Simulation summary

r2SCAN run on NbSi2Ti2 (space group P4/mbm) finished: unit cell dimension a = 6.701 Å, c-axis length = 3.416 Å
HSE06 run on β-cristobalite silica (space group I-42d) finished: unit cell dimension a = 5.035 Å, c-axis length = 7.334 Å, mass per unit volume = 2.146 g/cc, average nearest-neighbor distance = 1.609 Å, average distance from Si to its 4 nearest neighbors = 1.609 Å [measured: a = 5.07, c = 7.17 Å (β-cristobalite); SiO2 (amorphous, fused quartz fiber): density = 2.2 g/cm³]
HSE06 run on SrO2 (strontium peroxide) (space group C2/c) finished: unit cell dimension a = 7.156 Å, b-axis length = 3.876 Å, c-axis length = 7.440 Å, mass per unit volume = 4.345 g/cc, average nearest-neighbor distance = 1.835 Å, lattice angle β of the conventional cell = 117.6 ° [measured: SrO2 (tetragonal, I4/mmm): density = 4.78 g/cm³ (298 K)]
r2SCAN run on C3Ge3Si4 (space group R3m), uniaxial [11-20] strain of +4.5% finished: unit cell dimension a = 3.457 Å, c-axis length = 43.65 Å, mass per unit volume = 3.942 g/cc, average nearest-neighbor distance = 1.990 Å, shortest Si–neighbor distance in the first coordination shell = 1.884 Å, longest Si–X distance (X = first-shell neighbor) = 2.395 Å
HSE06 run on F4Rb2V (space group I4/mmm) finished: unit cell dimension a = 4.189 Å, c-axis length = 13.95 Å, mass per unit volume = 4.042 g/cc, average nearest-neighbor distance = 2.304 Å, shortest V–neighbor distance in the first coordination shell = 2.090 Å, longest V–X distance (X = first-shell neighbor) = 2.094 Å
HSE06+D3 run on B2C8HgN8 (space group P-3m1) finished: unit cell dimension a = 7.830 Å, c-axis length = 5.966 Å, mass per unit volume = 2.256 g/cc, average nearest-neighbor distance = 1.259 Å, mean spacing of neighbouring layers = 5.966 Å [measured: a = 7.817, c = 6.017 Å]
revPBE+D3 run on tetragonal triuranium silicide finished: unit cell dimension a = 5.867 Å, c-axis length = 8.388 Å [measured: a = 6.029, c = 8.696 Å (tI16)]
r2SCANh run on Bi2Pb3S6 (space group Cmcm) (remark: it relaxed far from the starting structure) finished: unit cell dimension a = 4.105 Å, b-axis length = 13.497 Å, c-axis length = 20.807 Å [measured: a = 4.09, b = 13.58, c = 20.51 Å (diffraction, on the paper's own axes)]
PBEsol run on CMn2 (space group C2/m), 90° spin-spiral state finished: unit cell dimension a = 4.799 Å, b-axis length = 2.716 Å, c-axis length = 4.290 Å, mass per unit volume = 7.242 g/cc, average nearest-neighbor distance = 1.899 Å
r2SCAN run on Co4CuNb2W (space group Pmmm) finished: unit cell dimension a = 3.667 Å, b-axis length = 3.675 Å, c-axis length = 7.561 Å, mass per unit volume = 10.90 g/cc, average nearest-neighbor distance = 2.555 Å, average distance from Cu to its 12 nearest neighbors = 2.680 Å
r2SCAN run on InBi (indium bismuthide) (space group P4/nmm) finished: unit cell dimension a = 4.873 Å, c-axis length = 5.311 Å, mass per unit volume = 8.527 g/cc, average nearest-neighbor distance = 3.088 Å, shortest Bi–neighbor distance in the first coordination shell = 3.088 Å, longest Bi–X distance (X = first-shell neighbor) = 3.088 Å [measured: a = 5, c = 4.77 Å (PH4I type (B10))]
PBEsol run on rutile SnO2 (space group P42/mnm), at 5 GPa finished: unit cell dimension a = 4.724 Å, c-axis length = 3.203 Å, mass per unit volume = 7.003 g/cc, average nearest-neighbor distance = 2.043 Å, shortest Sn–neighbor distance in the first coordination shell = 2.043 Å, longest Sn–X distance (X = first-shell neighbor) = 2.061 Å [measured: SnO2 (cassiterite, P42/mnm) at ambient pressure: density = 6.992 g/cm³ (299 K, X-ray diffraction); SnO2 (tetragonal, P42/mnm) at ambient pressure: a = 4.738, c = 3.187 Å]